DFT-r2SCAN gives Ag3ZnAl2 [Pmmn] a hull distance of 10 meV atom⁻¹, a cohesive energy Ec of 2.91 eV/atom, a density of states at the Fermi level of 0.25 per eV per atom, a γ_bare of 3.60 mJ/(mol K²) and a mass per unit volume of 7.62 g cm⁻³.
DFT-r2SCAN gives Al₁₂Pt₇Ca₂ [P-6, No. 174] a hull distance of 14 meV atom⁻¹, a cohesive energy Ec of 5.16 eV/atom, a density of states at the Fermi level of 0.32 per eV per atom, a γ_bare of 16.0 mJ/(mol K²), a mass per unit volume of 8.30 g cm⁻³ and a formation energy per atom including spin-orbit coupling of -1.001 eV/atom.
DFT-r2SCAN gives AlSr₂Ge [Amm2, No. 38] a hull distance of 32 meV atom⁻¹, a cohesive energy Ec of 3.30 eV/atom, a density of states at the Fermi level of 0.36 per eV per atom, a γ_bare of 3.36 mJ/(mol K²) and a mass per unit volume of 3.69 g cm⁻³.
DFT-r2SCAN gives Ga₆Pu [P4/nbm, No. 125] a hull distance of 0.0 meV atom⁻¹, a cohesive energy Ec of 3.18 eV/atom, a density of states at the Fermi level of 0.44 per eV per atom, a γ_bare of 7.21 mJ/(mol K²), a mass per unit volume of 8.13 g cm⁻³ and a formation energy per atom including spin-orbit coupling of -0.275 eV/atom. Experimentally, Ga6Pu (P4/nbm) has a formation enthalpy of -238.1 kJ/mol (solution calorimetry).
DFT-r2SCAN gives Sr3Au4Zn2Al2 [P-3m1] a hull distance of 76 meV atom⁻¹, a cohesive energy Ec of 3.23 eV/atom, a density of states at the Fermi level of 0.52 per eV per atom, a γ_bare of 13.5 mJ/(mol K²), a mass per unit volume of 7.57 g cm⁻³ and a formation energy per atom including spin-orbit coupling of -0.599 eV/atom.
DFT-r2SCAN predicts that CePtSbH [P3m1] has a hull distance of 0.0 meV atom⁻¹, a cohesive energy Ec of 4.65 eV/atom, a density of states at the Fermi level of 0.36 per eV per atom, a γ_bare of 3.36 mJ/(mol K²), a mass per unit volume of 10.03 g cm⁻³ and a formation energy per atom including spin-orbit coupling of -1.012 eV/atom.
DFT-r2SCAN gives GaZn₂Rh₂ [P4/mbm, No. 127] a hull distance of 116 meV atom⁻¹, a cohesive energy Ec of 3.80 eV/atom, a density of states at the Fermi level of 0.31 per eV per atom, a γ_bare of 3.60 mJ/(mol K²) and a mass per unit volume of 9.08 g cm⁻³.
DFT-r2SCAN predicts that PtPd₂Zr [P4/mmm, No. 123] has a hull distance of 7 meV atom⁻¹, a cohesive energy Ec of 5.83 eV/atom, a density of states at the Fermi level of 0.18 per eV per atom, a γ_bare of 1.72 mJ/(mol K²), a mass per unit volume of 12.89 g cm⁻³ and a formation energy per atom including spin-orbit coupling of -0.928 eV/atom.
DFT-r2SCAN gives SrPd2AlSn [P4/nmm] a hull distance of 108 meV atom⁻¹, a cohesive energy Ec of 4.12 eV/atom, a density of states at the Fermi level of 0.57 per eV per atom, a γ_bare of 6.70 mJ/(mol K²), a mass per unit volume of 6.82 g cm⁻³ and a formation energy per atom including spin-orbit coupling of -0.745 eV/atom.
r2SCAN+rVV10 predicts that BiSr₃Se₄ [I4/mmm, No. 139] has a hull distance of 79 meV atom⁻¹, a cohesive energy Ec of 4.20 eV/atom, a density of states at the Fermi level of 0.11 per eV per atom, a γ_bare of 2.16 mJ/(mol K²), a mass per unit volume of 5.45 g cm⁻³ and a formation energy per atom including spin-orbit coupling of -1.823 eV/atom.
DFT-r2SCAN gives VBiAgO₅ [C2/c, No. 15] a hull distance of 88 meV atom⁻¹, a cohesive energy Ec of 4.54 eV/atom, a density of states at the Fermi level of 0.06 per eV per atom, a γ_bare of 1.12 mJ/(mol K²), a mass per unit volume of 6.18 g cm⁻³ and a formation energy per atom including spin-orbit coupling of -1.473 eV/atom.
DFT-r2SCAN predicts that Zr2Cu2Zn15 [R-3m] has a hull distance of 21 meV atom⁻¹, a cohesive energy Ec of 2.36 eV/atom, a density of states at the Fermi level of 0.26 per eV per atom, a γ_bare of 11.8 mJ/(mol K²) and a mass per unit volume of 7.82 g cm⁻³.
DFT-r2SCAN predicts that ZnNi₄Ca [P-6m2, No. 187] has a hull distance of 0.0 meV atom⁻¹, a cohesive energy Ec of 3.86 eV/atom, a density of states at the Fermi level of 0.96 per eV per atom, a γ_bare of 13.56 mJ/(mol K²) and a mass per unit volume of 6.79 g cm⁻³.
DFT-r2SCAN predicts that MoMnNi2 [I4/mmm] has a hull distance of 154 meV atom⁻¹, a cohesive energy Ec of 4.56 eV/atom, a density of states at the Fermi level of 0.94 per eV per atom, a γ_bare of 8.84 mJ/(mol K²) and a mass per unit volume of 9.09 g cm⁻³.
DFT-r2SCAN predicts that Zn₁₅Ti [P-6m2, No. 187] has a hull distance of 44 meV atom⁻¹, a cohesive energy Ec of 1.70 eV/atom, a density of states at the Fermi level of 0.31 per eV per atom, a γ_bare of 11.5 mJ/(mol K²) and a mass per unit volume of 7.43 g cm⁻³.
r2SCAN+U predicts that In₂Co₃O₈ [C2/m, No. 12] has a hull distance of 55 meV atom⁻¹, a density of states at the Fermi level of 0.21 per eV per atom, a γ_bare of 6.4 mJ/(mol K²) and a mass per unit volume of 6.55 g cm⁻³.